{"compound": "Sc2Co", "space_group": "I4/mcm, No. 140", "method": "r2SCAN meta-GGA", "ΔHf [eV/atom]": -0.13, "lab value": "formation enthalpy -80.09 kJ/mol (powder, direct synthesis calorimetry)"}
{"compound": "MnO", "space_group": "I-4m2, No. 119", "method": "r2SCAN meta-GGA", "ΔHf [eV/atom]": -1.91, "lab value": "MnO (Fm-3m): formation enthalpy -385.2 kJ/mol (powder, tabulated thermochemical value)"}